Experiment gives unstrained FeSrO3 (cubic perovskite, Pm-3m) a highest zone-centre phonon of 559 cm⁻¹ (300 K, far-infrared ellipsometry). HSE06 predicts that cubic perovskite FeSrO₃ (space group Pm3̄m, No. 221) (under uniaxial strain of +3% in the [001] direction) (remark: without LO-TO splitting) has a highest optical phonon frequency at Γ of 540 cm-1.
r2SCAN gives monoclinic Nd₅As₂O₁₀Cl (space group C2/m, No. 12) (remark: without LO-TO splitting) a highest optical phonon frequency at Γ of 756 cm-1.
PBEsol predicts that Sn2Cd4SeTe5 (space group P3m1) (remark: without LO-TO splitting) has a highest optical phonon frequency at Γ of 145 cm-1.
Experiment gives unstrained RbBrF6 (R-3) a highest zone-centre phonon of 564 cm⁻¹ (powder, Raman spectroscopy at room temperature). PBEsol gives rhombohedral RbBrF₆ (space group R3̄m, No. 166) (+3% biaxial strain in (101̄0), no Poisson relaxation) (remark: without LO-TO splitting) a highest optical phonon frequency at Γ of 552 cm-1.
HSE06 predicts that rhombohedral Al₂SbBi (space group R3̄m, No. 166) (remark: without LO-TO splitting) has a highest optical phonon frequency at Γ of 241 cm-1.
r2SCAN predicts that triclinic CdRbSbBr₃Cl₃ (space group P1, No. 1) (+1.6% uniaxial deformation along [100], cell otherwise fixed) (remark: without LO-TO splitting) has a highest optical phonon frequency at Γ of 224 cm-1.
r2SCAN gives ABW-type AlCsSiO₄ (remark: without LO-TO splitting) a highest optical phonon frequency at Γ of 1127 cm-1.
SevenNet-0 (machine-learned potential) predicts that hexagonal Mg₃Y₂Cu intermetallic (space group P6₃/mmc, No. 194) (remark: without LO-TO splitting) has a highest optical phonon frequency at Γ of 259 cm-1.
PET-MAD-S 1.6 (machine-learned potential) predicts that hexagonal strontium copper germanide (SrCuGe) (space group P6₃/mmc, No. 194) (under biaxial strain of +1.6% in the (112̄0) plane) (remark: without LO-TO splitting) has a highest optical phonon frequency at Γ of 207 cm-1.
rVV10 predicts that RbPN2 (space group Fd-3m) (remark: without LO-TO splitting) has a highest optical phonon frequency at Γ of 1225 cm-1.
r2SCAN0 predicts that tetragonal lithium magnesium gallium fluoride (LiMgGaF₆) (space group P4₂nm, No. 102) (remark: without LO-TO splitting) has a highest optical phonon frequency at Γ of 627 cm-1.
r2SCAN+rVV10 predicts that orthorhombic NbAg₃Te₂S₂ (space group Cmm2, No. 35) (remark: without LO-TO splitting) has a highest optical phonon frequency at Γ of 390 cm-1.
r2SCAN gives rhombohedral calcium bismuth zirconium oxide (CaBi₂ZrO₆) (space group R3, No. 146) (remark: without LO-TO splitting) a highest optical phonon frequency at Γ of 647 cm-1.
SevenNet-0 (machine-learned potential) gives trigonal barium magnesium copper phosphide (BaMgCu₂P₂) (space group P3̄m1, No. 164) (remark: without LO-TO splitting) a highest optical phonon frequency at Γ of 229 cm-1.
PBEsol+D3(BJ) predicts that monoclinic Mg₃CaH₄N₄ (space group P2, No. 3) (remark: without LO-TO splitting) has a highest optical phonon frequency at Γ of 3149 cm-1.
PBEsol gives monoclinic Bi₃Sc₆TeSe₂ (space group C2/m, No. 12) (remark: without LO-TO splitting) a highest optical phonon frequency at Γ of 233 cm-1.
PBEsol predicts that monoclinic Na₂FrI₂Br (space group Cm, No. 8) (remark: without LO-TO splitting) has a highest optical phonon frequency at Γ of 169 cm-1.
In the lab, Na4HgP2 (R-3m) shows a highest zone-centre phonon of 350 cm⁻¹ (powder, far-infrared absorption). PBEsol predicts that rhombohedral sodium mercury phosphide (Na₄HgP₂) (space group R3̄m, No. 166) (remark: without LO-TO splitting) has a highest optical phonon frequency at Γ of 338 cm-1.
r2SCAN+D3(BJ) predicts that hexagonal KBrF₂ (space group P6₃/mmc, No. 194) (remark: without LO-TO splitting) has a highest optical phonon frequency at Γ of 513 cm-1.
PBEsol gives cubic PbCsCl₃ (remark: without LO-TO splitting) a highest optical phonon frequency at Γ of 138 cm-1.
SevenNet-l3i5 (machine-learned potential) predicts that ScHfTi2O4 (space group P2/m) (remark: without LO-TO splitting) has a highest optical phonon frequency at Γ of 479 cm-1.
PBEsol predicts that rhombohedral strontium thorium bromide (SrThBr₆) (space group R3̄, No. 148) (remark: without LO-TO splitting) has a highest optical phonon frequency at Γ of 186 cm-1.
LDA gives monoclinic Sn₅S₂Te₃ (space group Cm, No. 8) (remark: without LO-TO splitting) a highest optical phonon frequency at Γ of 215 cm-1.
MACE-MPA-0 (machine-learned potential) gives rhombohedral copper chromium selenide (CuCrSe₂) (space group R3m, No. 160) (remark: without LO-TO splitting) a highest optical phonon frequency at Γ of 247 cm-1.